Calculated properties

optPBE-vdW predicts that MnCoNi14 (Amm2) (remark: doubtful: it includes the strain energy of another functional's geometry) has an E$_{f}$ of 0.00 eV per atom.
r2SCAN meta-GGA predicts that Prussian blue analogue C$_{6}$CdN$_{6}$Pd has an energy above hull (E$_{hull}$) of 529 meV/atom, an atomisation energy per atom of 5.23 eV per atom and a D$_{calc}$ of 1.89 g/cc. In experiments on it, the density is 1.92 g/cm³ (cubic Prussian blue analog).
revTPSS predicts that Al$_{2}$Ti$_{3}$W (P4/mmm) has an E$_{f}$ of -0.30 eV per atom.
r²SCAN+U gives Ba$_{2}$BiFeO$_{6}$ (Fm$\bar{3}$m) (T = 300 K) a median phonon mean free path for heat conduction of 15 nm, a thermal-conductivity-weighted median phonon group velocity of 3.0 km/s and a median τ of heat-carrying phonons of 6.3 ps.
optB86b-vdW gives Cu5BeTe8Cl8 (Ibam) a D$_{calc}$ of 4.87 g/cc and an energy above the lowest-energy combination of other phases of 23 meV/atom.
r2SCAN meta-GGA gives CaZn$_{11}$ (I4$_{1}$/amd) a volume of 15.5 Å³ per atom.
r2SCAN meta-GGA predicts that the AgCa$_{2}$Pd$_{2}$(011) surface (Immm) (outermost layer a half layer of Ag, subsurface Pd) has an Ag surface-atom displacement along the outward normal, referenced to the slab center of -0.20 Å.
r²SCAN+rVV10 gives K3H2Br (P-3m1) an effective mass of holes in the a–b plane of 8.6 m₀ and a m$_{h}$* along c of 49 m₀.
r2SCAN meta-GGA gives CaLa12In3 (P4/mmm) a total magnetic moment per atom of 0.01 μ_B/atom.
rMS-RPBEl gives D03 Fe$_{3}$Ge a density of states within about 0.4 eV of the Fermi energy of 0.826 states/eV per atom, a degree of spin polarisation around E$_{F}$ of -20.51 % and a largest local magnetic moment (spin contribution) of 2.508 Bohr magnetons. Experimentally, Fe3Ge (Pm-3m) has an ordered moment of 2.2 μB (for Fe, magnetization and Mossbauer spectroscopy).
vdW-DF-C09 predicts that Cd$_{2}$Ir (Fm$\bar{3}$m) (at the lattice parameters of IrIn$_{2}$) has a softest optical mode frequency at q = 0 (negative if unstable) of 142.1 cm^-1.
r2SCAN meta-GGA gives Mg2Pd9Sb (P4/mmm) a G-modulus of 42.4 GPa, a modulus of elasticity of 116 GPa, a Poisson ratio (ν) of 0.37, a D$_{calc}$ of 10 g/cc, a bulk modulus B of 149 GPa and a universal anisotropy index (5G_V/G$_{R}$ + K$_{V}$/K$_{R}$ − 6) of 2.1.
r²SCAN+rVV10 predicts that InGaThCl6 (P-31c) has a first-neighbor distance r(Th–Cl) of 2.69 Å, a first-neighbor distance r(Ga–Cl) of 2.97 Å and a first-neighbor distance r(In–Cl) of 3.14 Å.
DFT-LDA gives CGeTi$_{2}$ (R3m) a density of states within about 0.2 eV of the Fermi energy of 0.474 states/eV per atom and an average band velocity magnitude at E$_{F}$ of 4.199 10⁵ m/s.
PET-MAD-S 1.6 (machine-learned potential) gives NaBaIrH6 (F-43m) an E$_{f}$ of -0.60 eV per atom.
r²SCAN+U gives GdO$_{4}$V$_{2}$ (C2) an elastic constant C$_{44}$ of 56.4 GPa, an elastic constant C$_{55}$ of 84.5 GPa, an elastic constant C$_{66}$ of 75.5 GPa, an elastic constant C$_{15}$ of -0.9 GPa, an elastic constant C$_{25}$ of -1.8 GPa and an elastic constant C$_{35}$ of 1.3 GPa.